Simulation summary

crystal, symmetry, case, method, remark, result, lab value
Rb7BiO2, Cmmm, -, r2SCAN+rVV10, -, calculated band gap 0.0 eV, -
Sr2FeO2F2, I4/mmm, -, DFT (r2SCAN), -, lowest optical phonon at the zone centre (negative if imaginary) 122.0 cm⁻¹, -
As4CdGa4Se, R3m, -, r2SCAN with spin–orbit coupling, "The undoped crystal's own electrons and holes change the coefficient by 10 μV/K or more up to 10¹⁸ per cm³ at 900 K, and the second set's often at heavier doping and lower temperature too. Those values hang on the gap, and on giving electrons and holes the same relaxation time. r2SCAN usually makes a gap too narrow. HSE06 gives these bands a gap of 1.04 eV", undoped Seebeck coefficient (600 K) -449 μV/K; undoped Seebeck coefficient (900 K) -310 μV/K, -
wurtzite-kesterite Ag2S4SiZn, -, "-3% strain along [001], no Poisson relaxation", MACE-MPA-0 (machine-learned potential), -, lowest optical phonon at the zone centre (negative if imaginary) 27.17 cm⁻¹, -
BAl2N3, Cc, -2% biaxial strain in the (100) plane, DFT-PBEsol, -, static dielectric constant 9, -
I3P, P-31m, -, r2SCAN with spin–orbit coupling, -, valence spin splitting 0.00 meV; valence spin splitting coefficient α 0.00 eV Å; conduction spin splitting 0.00 meV; conduction spin splitting coefficient α 0.00 eV Å, -
CoGa2Ni, P4/mmm, -, r2SCAN with spin–orbit coupling, -, spin magnetisation 0.29 T, -
RbCdCrF6, Imma, -, r2SCAN+U, -, calculated band gap 3.5 eV, -
Cu5(NH3)4(CN)6, P2_1/c, -, r2SCAN+rVV10, -, elastic constant (C11) 27.4 GPa; elastic constant (C12) 35.2 GPa; elastic constant (C13) 23.8 GPa; elastic constant (C22) 111 GPa; elastic constant (C23) 45.9 GPa; elastic constant (C33) 35.6 GPa, -
Sc3TlN, Pm-3m, (100) surface, r2SCAN+rVV10, -, surface energy 1.6 J/m2, -
Cl4H4NTl, I4_1/a, -, r2SCAN+rVV10, -, shear modulus 5.5 GPa; Young's modulus 15.0 GPa; Poisson ratio 0.35; density 3.27 g/cm³; hydrostatic bulk modulus 16.9 GPa; universal anisotropy index 1.2, -
AlHSe, Pnnm, -, r2SCAN+rVV10 shifted to the HSE06 gap, -, refractive index at 589 nm (along a) 2.24; refractive index at 589 nm (along b) 2.20; refractive index at 589 nm (along c) 2.32, -
Y4PdAl, F-43m, -, DFT (r2SCAN), -, states at the Fermi level 0.95 per eV per atom, -
HfO6RaTe, P-31c, -, r2SCAN with spin–orbit coupling, -, r2SCAN gap with the coupling 3.30 eV, -
SrPbAs, Cmcm, -, MS-B86bl, doubtful: it includes the strain energy of another functional's geometry, formation energy -0.6 eV/atom, -
cubic LaN (100)/hexagonal GaN (11-20) stack, -, -, r2SCAN+rVV10, -, work of separation 2.51 J/m²; shortest distance across 2.07 Å; interface dipole -2.92 eV, -
CuAl2-type NiTa2, -, under biaxial strain of +2% in the (100) plane, DFT (r2SCAN), -, "density of states within about 0.2 eV of the Fermi level 0.864 states/eV per atom; energy relative to the unstrained cell 13.60 meV/atom; mean in-plane stress, positive in tension 6.847 GPa", -
SnHg2TeSSe, P21, -, DFT-PBEsol, -, lattice constant a 6.743 Å; lattice constant b 6.636 Å; lattice constant c 8.586 Å; density 6.967 g/cm³; mean distance to the nearest neighbour 2.590 Å; β of the conventional cell 109.8 °, -
PdSnS, Pca21, -, HSE06 with spin–orbit coupling, -, undoped conductivity over relaxation time (300 K) 0.0045 ×10¹⁸ per Ω m s; undoped conductivity over relaxation time (600 K) 0.38 ×10¹⁸ per Ω m s; undoped conductivity over relaxation time (900 K) 2.2 ×10¹⁸ per Ω m s, -
Ac2O3, P-3m1, -, DFT (r2SCAN), -, energy above hull 0.0 meV/atom; cohesive energy 6.71 eV/atom; density 9.09 g/cm³; formation energy with spin-orbit coupling -3.596 eV/atom, "density 9.19 g/cm³ (hexagonal La2O3 type, X-ray diffraction)"
Mg5PtRh2, Pbam, -, DFT (r2SCAN), -, permittivity at 633 nm (ε1) -2.6; permittivity at 633 nm (ε2) 18, -
B2Mg2Rh5Sb, P4/mbm, 121Sb Mössbauer effect, DFT (r2SCAN), -, isomer shift against InSb (Sb) 2.83 mm/s; quadrupole coupling (Sb) -9.23 mm/s; field gradient Vzz (Sb) 21.0 ×10²¹ V/m²; field gradient's asymmetry (Sb) 0.00, -
BaCrCsF6, Imma, -, r2SCAN+U, -, volume 19 Å³/atom, -
hcp Er (0001)/hexagonal AlN (0001)A stack, -, -, r2SCAN+rVV10, -, shortest distance across 2.23 Å; interface dipole 0.32 eV, -
tetragonal O3SnSr, -, -3.6% uniaxial strain parallel to [110], DFT (r2SCAN), -, volume 13 Å³/atom, unstrained O3SnSr (Pnma): volume 13.07 Å³/atom (diffraction)
Ni8RhS8, Fm-3m, -, DFT (r2SCAN), -, log moment slope with log volume 1.27; hydrostatic bulk modulus 125 GPa, -
distorted perovskite HfS3Sr, -, lanthanum atom occupying a strontium lattice site, hybrid DFT (HSE06), -, transition level above valence band (+1/0) 2.32 eV; transition level below conduction band (+1/0) 0.00 eV, -
orthorhombic WTe2 (001)/tetragonal Y2Ge2O7 (100) stack, -, -, r2SCAN+rVV10, this method failed a lab check: work of separation, work of separation 0.36 J/m², -
Ba2Ga6IrRu, Fm-3m, 193Ir Mössbauer effect, DFT (r2SCAN), -, isomer shift against Ir metal (Ir) 0.28 mm/s; quadrupole splitting (Ir) 0.00 mm/s, -
ScMo2Al4, I4/mmm, -, DFT (r2SCAN), -, bulk modulus 146 GPa, -
Ge4MgRh3Y2, P-4m2, -, DFT (r2SCAN), -, nearest neighbours (Rh–Ge) 2.41 Å; nearest neighbours (Mg–Ge) 2.60 Å; nearest neighbours (Y–Ge) 3.18 Å, -
CdCe2N2Te2, P4_2/nmc, -, DFT (r2SCAN), -, "electrons per atom (filled shells, Ce 5d) 1.8; band centre from the valence band top (filled shells, Ce 5d) -3.02 eV; electrons per atom (filled shells, Ce 4f) 1.0; band centre from the valence band top (filled shells, Ce 4f) -1.55 eV; electrons per atom (filled shells, Cd 4d) 10; band centre from the valence band top (filled shells, Cd 4d) -8.78 eV", -